Task: estimate the r2SCAN result for Y2Pt3Al (P63/mmc).
Answer: intensity reflection coefficient at 450 nm 49 %, intensity reflection coefficient at 550 nm 51 %, intensity reflection coefficient at 633 nm 58 % and intensity reflection coefficient at 650 nm 59 %

Task: estimate the r2SCAN result for CoRu3 (P-6m2) (remark: metallic, and in good metals electrons carry most of the heat).
Answer: κe at 300 K (Wiedemann–Franz, PBEsol) 75 W/(m·K), Pugh's ratio B/G 1.80, vl 6.60 km/s, shear wave velocity 3.73 km/s, mean sound velocity vm 4.14 km/s, Debye characteristic temperature 526 K and lower limit of lattice thermal conductivity 1.4 W/(m·K)

Task: estimate the rev-vdW-DF2 result for orthorhombic S2Si (ε = -2.25% along [010], all other strain components zero).
Answer: energy relative to the unstrained structure 0.886 meV atom⁻¹ and uniaxial stress (+ tensile, − compressive) -0.365 GPa

Q: What does PBEsol give for CoFe3Ni4Pt4 (Pmm2) (under +3.6% shear between [001] and [100])?
A: The mean distance to the closest neighbouring atom is 2.526 Å, the minimum first-shell coordination distance d_min of Pt is 2.511 Å and the first-shell Pt bond distance (max.) is 2.698 Å.

Q: What does r2SCAN give for Ba3Br2O5Y2 (I4/mmm)?
A: The formation energy per atom is -3.22 eV per atom.

Task: estimate the r2SCAN+D4 result for AlGaO4Zn (Imma).
Answer: mean atomic volume 9.8 Å^3/atom

Task: estimate the r2SCAN result for CuHfPd6 (P4/mmm).
Answer: modulus of rigidity (G) 56.1 GPa, E-modulus 153 GPa, Poisson's ratio (μ) 0.36, ρ 12.2 g/cm3, bulk modulus (K) 183 GPa and elastic anisotropy (universal index) 2.2

Q: What does r2SCAN+rVV10 give for HgO4Tl8 (C2/m)?
A: The Bader volume averaged over Tl sites is 30.2 Å³, the Bader volume averaged over Hg sites is 38.0 Å³ and the Bader volume averaged over O sites is 13.0 Å³.

Task: estimate the r2SCAN result for AlNi2Y (Pmma).
Answer: absorption cross section per unit volume of a small sphere in water from 400 to 700 nm 19 μm²/μm³ and absorption cross section per unit volume of a small sphere in water from 700 to 1350 nm 4.8 μm²/μm³

Q: What does r2SCANh give for AlCa16Ge15O48 (P-1)?
A: The net magnetic moment μ is 0.00 μ_B/atom.

Task: estimate the r2SCAN result for FeTi2Zr (P4/mmm).
Answer: absorption cross section per unit volume of a small sphere in water from 400 to 700 nm 13 μm²/μm³ and absorption cross section per unit volume of a small sphere in water from 700 to 1350 nm 4.4 μm²/μm³

Q: What does r2SCAN+rVV10 with HSE06 band edges give for an Al vacancy defect in ordered Ga0.8Al0.2Sb (R3m) (growth conditions giving the lowest defect formation energy)?
A: The formation energy (EF = Eg/2) is 1.81 eV.

Q: What does r2SCAN+rVV10 give for C5H11NO (P21/c)?
A: The mean atomic volume is 7.9 Å^3/atom.
In experiments on it, the volume is 8.53 Å³/atom (150 K, diffraction).

Task: estimate the r2SCAN+rVV10 result for BaS4W (P2_1/c).
Answer: Bader volume averaged over Ba sites 26.7 Å³, Bader volume averaged over W sites 15.2 Å³ and Bader volume averaged over S sites 31.7 Å³

Task: estimate the r2SCAN result for GePt2Sr2 (C2/c).
Answer: CIE L* 77, CIELAB a* (+ red, − green) 1, b* value 5 and colour coordinate C* (CIELAB) 6

Q: What does HISS give for the (100) surface plane of Ba4BrSbTe2 (I4/mmm) (d_slab = 10.3 Å)?
A: The calculated energy gap is 1.37 eV.

Q: What does r2SCAN+rVV10 give for La4NiSe3 (P2/c)?
A: The formation energy per atom is -1.73 eV per atom.

Q: What does r2SCAN+U give for CaFe2CmO6 (P-1)?
A: The mean atomic volume is 11.3 Å^3/atom.

Q: What does HSE06 give for the N self-interstitial in wurtzite-derived N4WZn3 (remark: further charges may be stable)?
A: The (3+/2+) level relative to the valence band maximum is 0.23 eV, the (3+/2+) level's depth below the conduction band minimum is 3.61 eV, the (2+/+) level relative to the valence band maximum is 0.37 eV, the (2+/+) level's depth below the conduction band minimum is 3.48 eV, the (+/0) level relative to the valence band maximum is 1.40 eV and the (+/0) level's depth below the conduction band minimum is 2.45 eV.

Task: estimate the r2SCAN result for CoMoTa2 (Fm-3m).
Answer: ħω_p (intraband, unscreened) 4.89 eV, lowest plasmon energy ħω_pl 15.62 eV, solar absorptivity of the opaque material 42 %, daylight transmittance of a 10 nm film 13 % and average imaginary part of the interband relative permittivity (800–2500 nm) 23

Task: estimate the r2SCAN+rVV10 result for C3H4ON2S (P-1).
Answer: ΔE(VB1–VB2) 0.08 eV

Q: What does r2SCAN give for AlPdPt2Zn2Zr3 (Amm2)?
A: The Drude plasma frequency is 3.56 eV, the RMS Fermi velocity is 4.10 ×10⁵ m/s, the product of electrical resistivity ρ and carrier mean free path λ is 17.4 ×10⁻¹⁶ Ω m², the lowest plasma frequency ωp is 1.96 eV, the largest intraband plasma frequency is 5.33 eV and the resistivity–mean free path product along the best axis is 8.56 ×10⁻¹⁶ Ω m².

Task: estimate the r2SCAN+U+rVV10 shifted to the HSE06 gap result for I2Mn (P-3m1).
Answer: direct-transition absorption onset at α = 1 × 10⁴ cm⁻¹ 4.00 eV, calculated onset–gap separation (E_onset − E_gap) 0.74 eV, direct-transition absorption onset at α = 10 × 10⁴ cm⁻¹ 4.30 eV, linear absorption coefficient (direct transitions, 589 nm) 0.00 per μm and η_max of an ideal 0.5 μm thick solar cell (direct transitions only) 0.2 %

Task: estimate the HSE12s result for Al2BaCu (R-3m).
Answer: electronic density of states near the Fermi level (within about 0.2 eV) 0.641 states/eV per atom and average Fermi velocity 4.897 10⁵ m/s